First-principles data

| Formula | Space group | System | measured | Functional | Remark | Result |
|---|---|---|---|---|---|---|
| trigonal BaMg2PAs | P3m1, #156 | - | - | r2SCAN | - | formation energy per atom -1.14 eV/atom |
| cubic FrCsAgAlCl6 | F-43m, #216 | - | - | PBEsol+SOC | - | softest optical mode frequency at q = 0 (negative if unstable) 48.35 cm⁻¹ |
| KP2Po | P21/m | - | - | r2SCAN+rVV10 | - | calculated band gap 0.92 eV |
| CaF2(111) on top of ZnO(0001)A | - | - | - | r2SCAN+rVV10 | - | ideal work of separation (W_sep) 0.86 J/m²; shortest film–substrate distance 2.03 angstrom; interface dipole 2.14 eV |
| MoNi3 | P63/mmc | - | MoNi3 (Pmmn): volume 11.90 Å³/atom (diffraction) | PBEsol | - | average volume per atom 11.5 Å^3/atom |
| Cr2FeC2 | Cmcm | - | - | r2SCAN | - | B0 199 GPa |
| rhombohedral Mn3WO6 | R3, #146 | - | - | r2SCAN+U | - | average Bader volume per Mn atom 10.1 Å3; average Bader volume per W atom 8.7 Å3; average Bader volume per O atom 12.7 Å3 |
| tetragonal Ba2Sc2O5 | P4/mmm, #123 | - | - | r2SCAN | without LO-TO splitting | maximum zone-center phonon frequency (no LO-TO splitting) 739 cm⁻¹ |
| triclinic Sr2Ru3O10 | P-1, #2 | - | - | r2SCAN | - | stiffness coefficient c44 51.4 GPa; stiffness coefficient c55 52.7 GPa; stiffness coefficient c66 16.7 GPa; stiffness coefficient c14 1.4 GPa; stiffness coefficient c15 -0.3 GPa; stiffness coefficient c16 2.0 GPa |
| orthorhombic Ca3BiSb | Pmmn, #59 | p-type carriers | - | r2SCAN + SOC | The undoped crystal's own electrons and holes change the coefficient by 10 μV/K or more up to 10¹⁸ per cm³ at 600 K and up to 10¹⁹ at 900 K, and the second set's often at heavier doping and lower temperature too. Those values hang on the gap, and on giving electrons and holes the same relaxation time. r2SCAN usually makes a gap too narrow | absolute Seebeck coefficient S(T = 600 K) at doping level N = 1e+18 cm⁻³ 485 μV/K; absolute Seebeck coefficient S(T = 600 K) at doping level N = 1e+19 cm⁻³ 302 μV/K; absolute Seebeck coefficient S(T = 600 K) at doping level N = 1e+20 cm⁻³ 135 μV/K; absolute Seebeck coefficient S(T = 600 K) at doping level N = 1e+21 cm⁻³ 42 μV/K |
| orthorhombic HfNb3B4 | Pmm2, #25 | - | - | r2SCAN | - | G-modulus 198 GPa; Young's modulus 471 GPa; Poisson ratio (ν) 0.19; mass per unit volume 8.84 g/cm3; inverse volume compressibility 252 GPa; universal anisotropy index (5G_V/GR + KV/KR − 6) 0.10 |
| MnRu2Al3 | P4/mmm | (110) surface | - | r2SCAN | - | work function Φ 4.70 eV |
| orthorhombic Pd3Pt3B2 | Cmcm, #63 | - | - | r2SCAN | - | real permittivity ε′ at 633 nm -3.5; dielectric loss factor ε″ at 633 nm wavelength 17 |
| HfZrO4 | P-4m2, #115 | conduction electrons | - | r2SCAN + SOC | - | peak relaxation-time-normalized power factor at 300 K with S at least 100 μV K⁻¹ in absolute value 5.6 ×10¹⁰ W/(m K² s) |
| trigonal LaYCo2Ga2 | P-3m1, #164 | - | - | r2SCAN | - | highest spin moment in any atom-centred sphere 1.52 Bohr magnetons |
| Au(100) contact to monolayer α-In2Se3 (octahedral In down) | - | - | - | r2SCAN+rVV10 | - | rigid work of separation 0.788 J/m²; vertical separation dz at the interface 2.44 angstrom; WF of the contact 5.17 eV; vacuum-level shift ΔE_vac upon sheet adsorption -1.27 eV |
| orthorhombic Ag5ZnGa2 | Pbam, #55 | - | - | r2SCAN | - | magnitude of the Ga quadrupole coupling constant 3.43 MHz; highest pure quadrupole resonance frequency of gallium 1.77 MHz |
| trigonal KNaTeO3(0001) surface | P-3, #147 | - | - | r2SCAN | - | surface ionisation energy 4.03 eV |
| amorphous Nb62La38 oxide | - | - | - | r2SCAN+rVV10 | a learned potential made the glass; this method failed its lab check; its conductivities tend to be low | Allen–Feldman thermal conductivity κAF at T = 100 K 0.376 W/mK; Allen–Feldman thermal conductivity κAF at T = 150 K 0.501 W/mK; Allen–Feldman thermal conductivity κAF at T = 200 K 0.590 W/mK; Allen–Feldman thermal conductivity κAF at T = 250 K 0.655 W/mK; Allen–Feldman thermal conductivity κAF at T = 400 K 0.762 W/mK; Allen–Feldman thermal conductivity κAF at T = 500 K 0.796 W/mK |
| monoclinic CsO3 | P21/c, #14 | - | - | r2SCAN and HSE06 | - | frequency of the most intense IR-active phonon 868 cm⁻¹; IR intensity of the most intense mode 455 km/mol; infrared intensity sum 764 km/mol; ωLO,max 1081 cm⁻¹ |
| trigonal La3Ga2AlO9 | P-3m1, #164 | - | - | r2SCAN | - | B0 204 GPa |
| orthorhombic Ca2SnO4 | Pbam, #55 | Ca-on-Sn antisite defect (Ca(Sn)), in the growth that favours it most | - | r2SCAN with HSE06 band edges | - | formation energy at the VBM for charge state +1 2.89 eV; formation energy at the VBM for charge state -1 4.23 eV; formation energy at the VBM for charge state -2 6.34 eV |
| orthorhombic Sr3GaP3 | Pnma, #62 | - | - | r2SCAN+rVV10 | - | effective mass of electrons 0.38 m_0 |
| tetragonal CoRh5Ga4 | P4/mmm, #123 | - | - | r2SCAN | - | stiffness coefficient c11 313 GPa; stiffness coefficient c12 159 GPa; stiffness coefficient c13 159 GPa; stiffness coefficient c33 315 GPa; stiffness coefficient c44 94.1 GPa; stiffness coefficient c66 101 GPa |